When LaCrMnC2 (No. 119) is calculated with DFT (r2SCAN), the log moment slope with log volume is 1.90 and the hydrostatic bulk modulus is 131 GPa.
We ran DFT (r2SCAN) on Ag5CuF8 (R3m) (remark: has imaginary modes; may be too low, without LO-TO splitting) and found that its highest phonon frequency is 487 cm-1.
We ran DFT (r2SCAN) on CdHfO3 (No. 63) and found that its calculated band gap is 3.21 eV.
We ran DFT (r2SCAN) on YMnNiC2 (No. 119) and found that its reflectance (450 nm) is 44 %, its reflectance (550 nm) is 51 %, its reflectance (633 nm) is 48 % and its reflectance (650 nm) is 49 %.
When P21/c Pd7Se2(10-1) on I4/mmm TiAl3(001) is calculated with r²SCAN+rVV10, the work of separation is 4.09 J/m², the shortest distance across is 2.44 Å and the contact potential is 0.825 eV.
When melt-quenched amorphous Fe73Co15Ta12 is calculated with DFT (r2SCAN) (remark: a learned potential made the glass; some cells are partly ordered), the harmonic heat capacity (100 K) is 0.197 J/(g K), the harmonic heat capacity (150 K) is 0.262 J/(g K), the harmonic heat capacity (200 K) is 0.294 J/(g K), the harmonic heat capacity (250 K) is 0.312 J/(g K), the harmonic heat capacity (300 K) is 0.322 J/(g K) and the harmonic heat capacity (400 K) is 0.333 J/(g K).
We ran r²SCAN+rVV10 on Cs2NpBr6 (No. 225) and found that its distance to the next valence band of its spin is 0.00 eV.
We ran DFT (r2SCAN) on Ti2Be2Ga (No. 127) and found that its energy of formation is -0.36 eV per atom.
When NaGeH (No. 11) is calculated with r²SCAN shifted to the HSE06 gap, the calculated onset above band gap is 0.07 eV, the onset of direct absorption at 10 per μm is 1.83 eV and the efficiency of an ideal solar cell 0.5 μm thick by direct absorption is 15.8 %.
When electrons in Ba3Sr2Si2N6 (C2/c) is calculated with r²SCAN with spin–orbit coupling, the Seebeck coefficient at 300 K (doping 1e+18 per cm³) is -413 μV/K, the Seebeck coefficient at 300 K (doping 1e+19 per cm³) is -222 μV/K and the Seebeck coefficient at 300 K (doping 1e+20 per cm³) is -73 μV/K.
When BaHgO2 (No. 166) is calculated with hybrid DFT (HSE06), the calculated band gap is 3.98 eV.
When RhIr (No. 12) is calculated with DFT (r2SCAN), the elastic constant (C11) is 647 GPa, the elastic constant (C12) is 154 GPa, the elastic constant (C13) is 188 GPa, the elastic constant (C22) is 634 GPa, the elastic constant (C23) is 210 GPa and the elastic constant (C33) is 589 GPa.
When holes in SnGeO3 (No. 14) is calculated with r²SCAN with spin–orbit coupling, the Seebeck coefficient at 900 K (doping 1e+18 per cm³) is 709 μV/K, the Seebeck coefficient at 900 K (doping 1e+19 per cm³) is 511 μV/K, the Seebeck coefficient at 900 K (doping 1e+20 per cm³) is 314 μV/K and the Seebeck coefficient at 900 K (doping 1e+21 per cm³) is 127 μV/K.
We ran PBE0 on ordered Ga1.5Al1.5P2N (No. 156) and found that its calculated band gap is 1.39 eV.
When YSc2O4 (No. 63) is calculated with linear response in r²SCAN, the electron-phonon coupling λ is 0.36.
We ran DFT (r2SCAN) on BaPt2GaSi (P4/nmm) and found that its width of hyperbolic range is 0.00 eV and its mean interband ε2 from 800 to 2500 nm is 39.
We ran GFN1-xTB (tight binding) on MoSSe (No. 156) (remark: doubtful: it relaxed to a cell whose proportions differ from the given one's by over 8%) and found that its lowest optical phonon at the zone centre (negative if imaginary) is 12.44 cm⁻¹.
When LiIrBi2O6 (No. 146) is calculated with DFT (r2SCAN), the energy of formation is -1.26 eV per atom.
We ran PBE0 on the Al-vacancy pair (AlSc–VSc) in cubic Sc2O3 (remark: the host may rearrange around Al_Sc–v_Sc(+2); the host may rearrange around v_Sc(+2); a lower state of v_Sc(+2) may be missing) and found that its binding energy (positive if they attract) (Al_Sc(0) + v_Sc(+2) → Al_Sc–v_Sc(+2)) is 0.61 eV.
When holes in Bi3(TeO6)(BO3) (No. 173) is calculated with r²SCAN with spin–orbit coupling, the Seebeck coefficient at 300 K (doping 1e+18 per cm³) is 577 μV/K, the Seebeck coefficient at 300 K (doping 1e+19 per cm³) is 380 μV/K, the Seebeck coefficient at 300 K (doping 1e+20 per cm³) is 200 μV/K and the Seebeck coefficient at 300 K (doping 1e+21 per cm³) is 77 μV/K.
When Rb2TlCdGaSe4 (No. 19) is calculated with DFT (r2SCAN), the shear modulus is 9 GPa and the Young's modulus is 22 GPa.
We ran DFT (r2SCAN) on RhPd3Si2 (No. 26) (remark: metallic, and in good metals electrons carry most of the heat) and found that its bulk over shear modulus is 3.47, its longitudinal sound speed is 5.31 km/s, its transverse sound speed is 2.42 km/s, its mean sound speed is 2.73 km/s, its Debye temperature is 339 K and its minimum lattice thermal conductivity is 0.98 W/(m K).
When the (100) rock-salt SrS surface (No. 225) is calculated with DD-RSH-CAM, as a correction to r²SCAN+rVV10, the surface ionisation energy by DD-RSH-CAM is 5.65 eV and the surface electron affinity by DD-RSH-CAM is 1.51 eV.
We ran DFT (PBEsol) on Nb5Mo (No. 123) and found that its elastic constant C33 is 288.7 GPa, its elastic constant C44 is 27.86 GPa, its Drude plasma energy (mean over directions) is 7.765 eV, its Drude plasma energy (in the basal plane) is 8.021 eV, its Drude plasma energy (along c) is 7.227 eV and its resistivity times mean free path, ρλ (mean over directions) is 5.230 10⁻¹⁶ Ω m².
When Nb2Se (P4/nmm) is calculated with r²SCAN+rVV10, the volume is 19.0 Å³ per atom. Experimentally, Nb2Se (C2/m) has a volume of 18.51 Å³/atom (diffraction).
We ran r²SCAN+rVV10 on Cs2EuBr4 (I4/mmm) and found that its nearest neighbours (Eu–Br) is 2.91 Å and its nearest neighbours (Cs–Br) is 3.51 Å.
We ran DFT (r2SCAN) on YHfGe (No. 139) and found that its field gradient Vzz (Y) is -3.14 ×10²¹ V/m², its field gradient's asymmetry (Y) is 0.00, its field gradient Vzz (Hf) is 4.78 ×10²¹ V/m², its field gradient's asymmetry (Hf) is 0.38, its quadrupole coupling size (Hf) is 389 MHz and its highest NQR line (Hf) is 82.2 MHz.
We ran DFT (PBEsol) on Ti2Ge3C5 (No. 160) and found that its volume is 12.3 Å³ per atom.
We ran r²SCAN+rVV10 on CaGa6Se10 (No. 5) and found that its mean electron mass is 0.22 electron masses.
We ran SevenNet-0 (machine-learned potential) on wurtzite MnTe (-1% isotropic strain within the (10-10) plane) (remark: not the ground state) and found that its volume is 32.3 Å³ per atom. In experiments on unstrained MnTe (P63/mmc), the volume is 24.89 Å³/atom (diffraction).
When BiIn2SbO8 (Cmmm) is calculated with r²SCAN shifted to the HSE06 gap, the refractive index at 589 nm (along a) is 2.42, the refractive index at 589 nm (along b) is 2.32 and the refractive index at 589 nm (along c) is 2.29.
When H vacancy in Y(BH4)3 (Fm-3c) is calculated with hybrid DFT (HSE06), the transition level above valence band (+1/0) is 4.06 eV, the transition level below conduction band (+1/0) is 1.83 eV, the transition level above valence band (0/-1) is 5.35 eV and the transition level below conduction band (0/-1) is 0.54 eV.